Simulation summary

LiPd2Te in Fm-3m by r²SCAN => net spin moment 0.00 μ_B/atom
V in Im-3m, at 12 GPa by GGA-PBEsol => mean free path of electrons at 300 K 1.854 nm
Ba2CdP2 in Cmc21 by HSE => calculated energy band gap 1.40 eV
RaCaPb2F8 in P4/mmm, tetragonal by r²SCAN => mass per unit volume 6.66 g cm⁻³, energy relative to competing phases 41 meV atom⁻¹, cohesive energy E_c 4.67 eV per atom
Cs2NaSc3Hf2S10 in Cm, monoclinic by HSE => calculated energy band gap 2.59 eV
MgZn2Te3 in I-4m2, tetragonal by GGA-PBEsol => formation energy -0.53 eV per atom
GaPO4 in I-4 by GGA-PBE => volume 15.6 Å³/atom [observed: GaPO4 (P3121): volume = 12.60 Å³/atom (173 K, diffraction)]
TiNbSe4 in P2/m, monoclinic by r²SCAN => net spin moment 0.00 μ_B/atom
Y3BiO4I4 in Pmm2 by GGA-PBEsol => net spin moment 0.00 μ_B/atom
GaNbTe in I4/mmm by r²SCAN => formation energy -0.33 eV per atom
SrZn2As2 in P-3m1, trigonal, element: Sr by r2SCAN, harmonic => single-axis r.m.s. atomic displacement √⟨u²⟩ of Sr at T = 298 K (r2SCAN meta-GGA) 0.094 Å
TaIrCo2 in P4/mmm, tetragonal by r²SCAN (remark: doubtful: it includes the strain energy of another functional's geometry) => formation energy -0.31 eV per atom
CsCl-type RuAl, under uniaxial strain of -1.6% in the [110] direction by SevenNet-l3i5 (machine-learned potential) => volume 13.5 Å³/atom [observed: unstrained RuAl (Pm-3m): volume = 13.39 Å³/atom (diffraction)]
Zr2Rh2PbBi in P-4m2 by r²SCAN => net spin moment 0.00 μ_B/atom
Cr3Si-type Ta3Si by GGA-PBEsol => formation energy -0.30 eV per atom [observed: Ta3Si (P42/n): formation enthalpy = -154 kJ/mol (298 K)]
Ti2Mn2BeZn in C2/m by r²SCAN => net spin moment 0.59 μ_B/atom